DFT results

Q: What does HSE06 with spin–orbit coupling give for holes in Y$_2$CH$_2$ [P$\bar{3}$m1, no. 164]?
A: The highest power factor over relaxation time (300 K) is 0.74 ×10¹⁰ W/(m K² s), the highest power factor over relaxation time (600 K) is 2.5 ×10¹⁰ W/(m K² s) and the highest power factor over relaxation time (900 K) is 4.9 ×10¹⁰ W/(m K² s).

Task: estimate the r²SCAN result for SmCoAsO [P4/nmm].
Answer: net moment without 4f moments 0.57 μB per formula unit, magnetisation without 4f moments 0.10 T and spin polarisation at Fermi level percent without 4f moments 35

Task: estimate the r2SCAN with HSE06 band edges result for N$_{S}$ in rock salt magnesium monosulfide (Δμ at the growth limit of lowest defect ΔH$_f$).
Answer: formation energy with Fermi level at valence band top (charge +2) 0.77 eV, formation energy with Fermi level at valence band top (charge 0) 2.25 eV and formation energy with Fermi level at valence band top (charge -1) 3.10 eV

Task: estimate the r2SCAN and HSE06 result for monoclinic ytterbium oxide hydroxide.
Answer: electronic permittivity 3.42, ionic permittivity 12.3, refractive index 1.85, birefringence 0.061, reflectance below the gap 0.089 and electronic polarisability 4.46 Å³ per formula unit

Task: estimate the DD-r2SCANH with spin-orbit coupling result for ZrSrNaSbO$_6$ [F$\bar{4}$3m, no. 216].
Answer: calculated band gap 6.92 eV

Task: estimate the r²SCAN result for AlAu$_4$Sr$_2$Ge$_3$ [P$\bar{4}$m2, no. 115].
Answer: width of hyperbolic range 0.00 eV and mean interband ε2 from 800 to 2500 nm 27

Q: What does r²SCAN give for Zr$_2$PbO$_2$ [I4/mmm, no. 139]?
A: The field gradient Vzz (Pb) is -42.7 ×10²¹ V/m², the field gradient's asymmetry (Pb) is 0.00, the field gradient Vzz (Zr) is -1.60 ×10²¹ V/m², the field gradient's asymmetry (Zr) is 0.00, the quadrupole coupling size (Zr) is 6.79 MHz and the highest NQR line (Zr) is 2.04 MHz.

Measurements on unstrained TaNO (P21/c) find a highest zone-centre phonon of 835 cm⁻¹ (powder, Raman at ambient conditions).
Task: estimate the PET-MAD-S 1.6+D3(BJ) (machine-learned potential) result for anatase-type TaNO (-4.5% (001) biaxial strain, out-of-plane dimension fixed) (remark: without LO-TO splitting).
Answer: highest zone-center phonon 859 cm-1

Task: estimate the r2SCAN+U+rVV10 result for MnRbICl$_6$ [Cm, no. 8].
Answer: magnetic moment 0.33 μB/atom

Q: What does r²SCAN give for Hg$_2$K$_2$AsSb(11$\bar{2}$0) [P3m1, no. 156] (7.0 Å thick film)?
A: The surface ionization energy is 4.03 eV.

Task: estimate the HSE result for InMnBr$_2$Cl [P2$_1$/m, no. 11].
Answer: calculated least direct gap 3.84 eV

Task: estimate the r2SCAN+U result for UKRb$_2$O$_4$ [C2/m, no. 12].
Answer: volume 18.6 Å³/atom

When LiGaO2 (Pna21) is measured, a = 5.395, b = 6.367, c = 5.005 Å (diffraction, on the paper's own axes).
Task: estimate the RPBE result for beta-lithium metagallate.
Answer: lattice constant a 5.520 Å, lattice constant b 6.526 Å and lattice constant c 5.154 Å

Q: What does HSE give for BeRb$_2$SiTe$_2$Se$_2$ [Cc, no. 9]?
A: The calculated least direct gap is 2.48 eV.

Q: What does r2SCAN shifted to the HSE06 gap give for Pd$_2$Y$_2$O$_5$ [P4$_2$/m, no. 84]?
A: The onset of direct absorption at 1 per μm is 3.24 eV, the calculated onset above band gap is 0.25 eV, the onset of direct absorption at 10 per μm is 3.54 eV, the direct absorption at 589 nm is 0.00 per μm and the efficiency of an ideal solar cell 0.5 μm thick by direct absorption is 2.4 %.

Q: What does r2SCAN+rVV10 give for Fm-3m LiBr(100) on I-42m Cu2ZnGeS4(001)?
A: The work of separation is 0.462 J/m², the shortest distance across is 2.76 Å and the interface dipole is -0.419 eV.